First-principles data

- cubic HfPtSi [No. 216], ε_biax = +0.75% in the (111) plane: GGA-PBEsol incompressibility 168 GPa
- hexagonal LaBeAl [No. 187]: r²SCAN incompressibility 62 GPa
- HgAu2SnSe4 [I222]: r²SCAN+rVV10 incompressibility 25 GPa
- HfSiC2 [P3m1]: GGA-PBEsol incompressibility 172 GPa
- monoclinic YTaSe4 [No. 13]: PET-OMAD-S (machine-learned potential) incompressibility 65 GPa
- trigonal Ti2MoCN2 [No. 156]: PET-OMat-S (machine-learned potential) incompressibility 268 GPa
- Cs2FCl [P4/mbm]: vdW-DF-C09 incompressibility 24 GPa
- hexagonal Li4YCl5 [No. 194]: r²SCAN incompressibility 39 GPa
- Ti2CuAl [P4/mmm]: r²SCAN incompressibility 130 GPa
- monoclinic NaLiSiS3 [No. 9]: r²SCAN incompressibility 36 GPa
- CaZn2O3 [I4/mmm]: SevenNet-0 (machine-learned potential) incompressibility 134 GPa
- post-perovskite sodium magnesium fluoride: r²SCAN incompressibility 72 GPa; vs experimental value: bulk modulus 54 GPa (powder, high-pressure XRD equation of state extrapolated to zero pressure)